Simulation summary

DFT-r2SCAN predicts that CrFeAs (F-43m) has a site-resolved magnetic moment (Cr) of 3.05 μB, a site-resolved magnetic moment (Fe) of -2.31 μB and a site-resolved magnetic moment (As) of -0.05 μB. In experiments on CrFeAs (P-62m), the ordered moment is 1.11 μB (single crystal, for Cr, 2.5 K, single-crystal neutron diffraction). In experiments on CrFeAs (hexagonal Fe2P type, P-62m), the ordered moment is 0.1 μB (powder, for Fe, 4.2 K, Moessbauer spectroscopy).
DFT-r2SCAN gives FePt8 (I4/mmm) a site-resolved magnetic moment (Fe) of 3.58 μB.
DFT-r2SCAN gives CePdGa (Pnma) a site-resolved magnetic moment (Ce) of 0.94 μB.
DFT-r2SCAN predicts that Ca3Np2PuN6 (C2/m) has a site-resolved magnetic moment (Np) of 2.58 μB and a site-resolved magnetic moment (Pu) of 3.92 μB.
DFT-r2SCAN predicts that Na3MgPu2S6 (C2/m) has a site-resolved magnetic moment (Pu) of 4.38 μB.
DFT-r2SCAN gives Rh2FeGa (Fm-3m) a site-resolved magnetic moment (Rh) of 0.58 μB and a site-resolved magnetic moment (Fe) of 3.42 μB.
r²SCAN+rVV10 predicts that Rb6MnP4 (P63mc) has a site-resolved magnetic moment (Mn) of 2.20 μB.
DFT-r2SCAN predicts that CrPt9Sn2 (P4/mmm) has a site-resolved magnetic moment (Cr) of 3.19 μB.
r²SCAN+U gives LaNiTeO6 (C2) a site-resolved magnetic moment (Ni) of 0.99 μB.
DFT-r2SCAN gives SrEuCu2Se2F2 (P4mm) a site-resolved magnetic moment (Eu) of 6.74 μB.
DFT-r2SCAN gives Ca4Mn3RuSi4 (P-4m2) a site-resolved magnetic moment (Ru) of -0.25 μB.
DFT-r2SCAN gives CeHSe (P63/mmc) a site-resolved magnetic moment (Ce) of 0.93 μB.
DFT-r2SCAN gives Ti2FeRh5B2 (P4/mbm) a site-resolved magnetic moment (Ti) of -0.29 μB and a site-resolved magnetic moment (Fe) of 3.35 μB.
DFT-r2SCAN predicts that CrCo5 (C2/m) has a site-resolved magnetic moment (Cr) of -2.76 μB.
DFT-r2SCAN gives MnFeSi2 (P4/mmm) a site-resolved magnetic moment (Mn) of 0.85 μB and a site-resolved magnetic moment (Fe) of -0.18 μB.
DFT-r2SCAN gives BiFeIrO6 (P-31c) a site-resolved magnetic moment (Ir) of 0.44 μB.
r²SCAN+rVV10 gives Ag5MnCl12 (C2/m) a site-resolved magnetic moment (Mn) of -2.98 μB.
DFT-r2SCAN predicts that GdOs2GeSi (I4mm) has a site-resolved magnetic moment (Gd) of 7.10 μB.
DFT-r2SCAN gives Ti9Co2Ru18B8 (P4/mbm) a site-resolved magnetic moment (Co) of 2.27 μB.
r²SCAN+rVV10 gives RbTl2NpCl8 (P2/m) a site-resolved magnetic moment (Tl) of -0.11 μB and a site-resolved magnetic moment (Np) of 2.77 μB.
DFT-r2SCAN predicts that Fe2Pt3Au (P4/mmm) has a site-resolved magnetic moment (Fe) of 3.33 μB.
DFT-r2SCAN predicts that CaNpF6 (Fm-3m) has a site-resolved magnetic moment (Np) of 2.57 μB.
DFT-r2SCAN predicts that Mg2Co3MnS8 (R-3m) has a site-resolved magnetic moment (Mn) of 3.71 μB.
r²SCAN+rVV10 predicts that Tl3CmBr6 (P21/c) has a Cm local moment m_Cm of 6.74 μB.